Simulation summary

Crystal, Symmetry, System, Method, Computed energy gap [eV], expt.
TiAgCu₂, Pmm2, lattice fixed to that of CoAgCu₂, HSE06, 0.00, -
Sc₄AuCu₃, P4/mmm, lattice fixed to that of Sc₄AuZn₃, HSE06, 0.00, -
Fr2LiTaTe4, Fddd, -, r2SCAN+rVV10, 1.61, -
Pd₉AuAl₂, P4/mmm, -, r2SCAN, 0.00, -
Pb₂VO(AsO₄)₂, P2₁/c, -, HSE06, 2.73, -
Nb₆Mo₅Pt, Immm, -, r2SCAN, 0.00, -
Sr₃Al₂O₆, I4/mmm, "(001) biaxial strain, ε = -0.8%", B3PW91, 3.92, unstrained Sr3Al2O6 (Pa-3): band gap 6.3 eV
Cd₂SbI, I4̄2d, -, PBEsol, 0.61, -
RbKPbS₂, C2/m, -, r2SCAN+rVV10, 1.24, -
K₂UTcO₆, Fm3̄m, -, HSE06, 1.85, -
Cs₂TlInTe₂, Pm, "superlattice, 2/2 stacking", r2SCAN0, 2.35, -
ordered Mg₀.₅Hg₀.₅Se, P4̄m2, -, r2SCAN+rVV10, 1.03, -
CaAlSi₂, Pnma, -, r2SCAN, 0.00, -
gamma-MgH2, Pbcn, -, HSE06, 4.73, -
Ce₃SbAs₂, Immm, -, r2SCAN+rVV10, 0.00, -
Ba₂GaSbO₆, Fm3̄m, -, DD-r2SCANH with spin-orbit coupling, 3.06, -
ScZrAuIn, P4mm, -, r2SCAN, 0.00, -
CuInO₃(112̄0) surface, R3m, 6.8 Å thin film, HSE06, 1.05, -
InSe, I4/mmm, -, r2SCAN, 0.00, InSe (phase not stated): band gap 1.32 eV (0 K)
PbTi₂O₅, Pmmn, -, HSE06, 3.76, -
MgGeN2, I-42d, -, GW (G₀W₀@r2SCAN), 4.43, "MgGeN2 (Pna21): band gap 4.28 eV (film, optical transmittance)"
Au₈Al₂Ge, C2/m, -, HSE06, 0.00, -
MgNi₅Al₄, P4/mmm, -, r2SCAN, 0.00, -
CdIn2Po4, I-4, -, HSE06, 0.55, -
AgSc(SeO₄)₂, C2/m, -, HSE06, 3.97, -
NaSr₂LuHfO₆, Cc, -, r2SCAN, 4.09, -
LaCr₄Am₃O₁₂, Pm, -, HSE06, 2.81, -
Cs₂AlPu₃O₁₂, R3̄m, -, HSE06, 2.60, -
Ca₂FeAl₂Si₄BO₁₆, P1̄, -, r2SCAN+U, 1.42, -
Cu16Zn7InSn8PTe7Se24, Cm, -, HSEsol, 0.52, -
ZnGeAsP, R3m, -, HSE06, 0.00, -
Sb₅O₇I, P6̄2c, -, HSE06, 3.47, "Sb5O7I (2MC, P21/c): optical gap 3.3 eV (single crystal, 298 K, optical absorption edge)"